Simulation summary

rhombohedral Cd2YSbO6 (space group R3)
functional: r2SCAN
unit-cell parameter a: 5.599 Å
cell parameter along the c axis: 14.55 Å
density: 6.703 g/cm3
mean nearest-neighbor separation: 2.062 Å

trigonal Zn2Rh3Sb (space group P-3m1), uniaxially strained by -2.4% along [11-20]
functional: r2SCAN
unit-cell parameter a: 4.397 Å
cell parameter along the c axis: 5.345 Å
density: 10.69 g/cm3
mean nearest-neighbor separation: 2.596 Å
smallest first-neighbour distance of antimony: 2.640 Å
maximum first-shell bond length around antimony: 2.672 Å

CdI2-type SnSe2, vanadium-for-Sn substitution, 25% V-doped
functional: r2SCAN+D3(BJ)
unit-cell parameter a: 3.819 Å
cell parameter along the c axis: 5.797 Å
average distance from the dopant site to its 6 nearest neighbors: 2.564 Å
per-atom volume change ΔV/V_0: -7.015 %

trigonal ZnMg3O4 (space group P3m1), uniaxially strained by -2% along [0001]
functional: r2SCAN
unit-cell parameter a: 3.257 Å
cell parameter along the c axis: 10.20 Å
density: 3.583 g/cm3
mean nearest-neighbor separation: 1.963 Å
smallest first-neighbour distance of oxygen: 1.956 Å
maximum first-shell bond length around oxygen: 1.980 Å

Ta2WCo5 (space group Pmmm)
functional: r2SCAN
unit-cell parameter a: 3.619 Å
cell parameter along the b axis: 3.655 Å
cell parameter along the c axis: 7.592 Å
density: 13.90 g/cm3
mean nearest-neighbor separation: 2.547 Å
avg. distance from W to its 12 NNs: 2.663 Å

cubic LaB6 (space group Pm-3m)
functional: r2SCAN0
unit-cell parameter a: 4.141 Å
expt.: a = 4.157 Å (296 K)

rhombohedral In2CdSiO6 (space group R-3)
functional: HSE06
unit-cell parameter a: 5.439 Å
cell parameter along the c axis: 13.32 Å
density: 6.801 g/cm3
mean nearest-neighbor separation: 1.912 Å

cubic Laves phase Ir2Lu
functional: PBE+D3
unit-cell parameter a: 7.448 Å
expt.: a = 7.46 Å (diffraction)

3R-MoSe2
functional: r2SCAN+D3(BJ)
unit-cell parameter a: 3.305 Å
cell parameter along the c axis: 19.45 Å
density: 6.871 g/cm3
mean nearest-neighbor separation: 2.526 Å
avg. distance from Mo to its 6 NNs: 2.527 Å
expt.: a = 3.292, c = 19.392 Å (3-layer polytype, powder); MoSe2 (2H, P63/mmc): density = 6.9 g/cm³

Cu2ZnGa2S5 (space group Cm), +2.4% biaxial strain in the (010) plane
functional: r2SCAN
unit-cell parameter a: 19.96 Å
cell parameter along the b axis: 3.685 Å
cell parameter along the c axis: 5.483 Å
density: 4.215 g/cm3
mean nearest-neighbor separation: 2.303 Å
smallest first-neighbour distance of gallium: 2.281 Å

hexagonal ZrHfAsP (space group P-6m2), Cl_P, on 1 of 8 sublattice sites
functional: r2SCAN
unit-cell parameter a: 3.753 Å
cell parameter along the c axis: 12.57 Å
average distance from the dopant site to its 6 nearest neighbors: 2.713 Å
per-atom volume change ΔV/V_0: 0.379 %

Co5Pd2Ni (space group R3m)
functional: PBEsol
unit-cell parameter a: 2.562 Å
cell parameter along the c axis: 49.21 Å
density: 10.09 g/cm3
mean nearest-neighbor separation: 2.461 Å

monoclinic BiSe2 (space group C2/m), uniaxially strained by -1.2% along [010]
functional: HSE06+D3
unit-cell parameter a: 16.73 Å
cell parameter along the b axis: 4.108 Å
cell parameter along the c axis: 12.19 Å
density: 7.344 g/cm3
mean nearest-neighbor separation: 2.588 Å
smallest first-neighbour distance of bismuth: 2.706 Å

hexagonal Co3SnGe2 (space group P6/mmm), Zn_Sn, on 1 of 6 sublattice sites
functional: r2SCAN
unit-cell parameter a: 5.113 Å
cell parameter along the c axis: 3.761 Å
average distance from the dopant site to its 6 nearest neighbors: 2.544 Å
per-atom volume change ΔV/V_0: -0.790 %

monoclinic YCl3 (space group C2/m)
functional: r2SCANh
unit-cell parameter a: 6.932 Å
cell parameter along the b axis: 11.966 Å
cell parameter along the c axis: 6.587 Å
unit cell parameter beta: 109.86 deg
expt.: a = 6.92, b = 11.94, c = 6.44 Å (diffraction, on the paper's own axes)

orthorhombic SmCsGeSe4 (space group P2_12_12_1)
functional: BLYP
unit-cell parameter a: 7.082 Å
cell parameter along the b axis: 7.369 Å
cell parameter along the c axis: 19.386 Å
expt.: a = 6.707, b = 7.067, c = 18.334 Å (298 K, diffraction, on the paper's own axes)